Simulation summary

crystal	space group	system	theory	remark	result	expt.
rhombohedral LaO$_{2}$Rb	R$\bar{3}$m	-	DFT-r2SCAN	-	κ$_{ph}$,a (300 K, r2SCAN BTE) 5.45 W/m-K; κ$_{ph}$(300 K) parallel to b from the Peierls–Boltzmann equation at the r²SCAN level 5.45 W/m-K; phonon thermal conductivity along the c axis at 300 K from r2SCAN Boltzmann transport calculations 2.36 W/m-K; Λ$_{50}$ at 300 K (phonon BTE, r2SCAN) 10.9 nm; lattice contribution to the thermal conductivity at 300 K (directional average, single isotope per element, r2SCAN + BTE) 4.43 W/m-K; four-phonon scattering rate of heat-carrying phonons normalized to their total rate at 300 K (Boltzmann equation, r2SCAN functional) 14.1 %	-
trigonal Li$_{2}$N$_{2}$U (11$\bar{2}$0)	P$\bar{3}$m1	film 5.2 angstroms in thickness	DFT-PBEsol	-	work function Φ 3.01 eV	-
monoclinic ClGdS	P2$_{1}$/c	-	r²SCAN+rVV10	-	E$_{f}$ -2.53 eV/atom	-
orthorhombic Ag$_{3}$MgSc$_{4}$	Pmmm	-	DFT-r2SCAN	-	bulk modulus 77 GPa	-
monoclinic GaInSe$_{2}$Te$_{3}$	Cm	temperature: 300, bands: hse06, carriers: electrons, doping: 19	phonons at Γ and the response to a field (r²SCAN)	-	static relative permittivity supplied to AMSET 66.5; effective energy of the polar optical phonons 16 meV	-
orthorhombic NbPtTi$_{2}$	Ama2	-	DFT-r2SCAN	-	resistivity × MFP, worst axis 19.1 ×10⁻¹⁶ Ω m²	-
MgTi2O5	C2/c	-	DFT-r2SCAN	-	E$_{f}$ -3.25 eV/atom	MgTi2O5 (Cmcm): formation enthalpy -2509 kJ/mol, or -3.251 eV/atom (298 K, NIST-JANAF thermochemical tables)
orthorhombic P$_{3}$Tc	Pnma	conduction-band electrons	HSE06 + spin-orbit coupling	-	Seebeck coefficient at 300 K and a carrier concentration of 1e+18 cm⁻³ -492 μV K⁻¹; Seebeck coefficient at 300 K and a carrier concentration of 1e+19 cm⁻³ -299 μV K⁻¹; Seebeck coefficient at 300 K and a carrier concentration of 1e+20 cm⁻³ -144 μV K⁻¹; Seebeck coefficient at 300 K and a carrier concentration of 1e+21 cm⁻³ -64 μV K⁻¹	-
tetragonal Al$_{3}$CuPd$_{12}$	P4/mmm	-	DFT-r2SCAN	-	density of electronic states at ε$_{F}$ 0.83 per eV per atom	-
rhombohedral TeTh$_{2}$Zn$_{2}$ (01$\bar{1}$2)	R$\bar{3}$m	-	r²SCAN+rVV10	-	work function Φ 4.12 eV	-
orthorhombic N$_{4}$SiSnZn$_{2}$	Pmn2$_{1}$	Zn on the Sn site (Zn$_\text{Sn}$), equilibrated with the crystal's decomposition phases	r²SCAN with HSE06 band edges	further charges may be stable	energy of defect formation with the Fermi level at the gap centre 2.21 eV	-
Lu5Se4S	I4/mmm	-	r²SCAN+D4+SOC	-	near-Fermi-level density of states (DOS, window half-width ≈ 0.2 eV) 0.353 states/eV per atom	-
ordered Hf$_{0.5}$Zr$_{0.5}$O$_{2}$	Pc	Hf vacancy defect (Vac$_\text{Hf}$), ordered alloy	DFT-HSE06	v_Hf can rearrange into a lower defect; shallow levels aren't counted	lowest stable charge state -4 e	-
triclinic ordered GeSe$_{0.75}$S$_{0.25}$	P$\bar{1}$	Se on the Ge site (Se$_\text{Ge}$), Wyckoff position 2i (0.24, 0.62, 0.62)	DFT-HSE06	-	(0/-2) defect level above the top of the valence band 0.73 eV; (0/-2) defect level below the bottom of the conduction band 0.74 eV	-
C26H12Br4GaS14	P21/m	-1.6% biaxial strain in the (001) plane	DFT (LDA)	-	near-Fermi-level density of states (DOS, window half-width ≈ 0.4 eV) 0.052 states/eV per atom	-
orthorhombic Co$_{4}$Ga$_{9}$La$_{11}$	Cmmm	-	DFT-r2SCAN	-	La–Co nearest-neighbor distance 2.61 angstrom; Co–Ga nearest-neighbor distance 2.67 angstrom; La–Ga nearest-neighbor distance 3.18 angstrom	-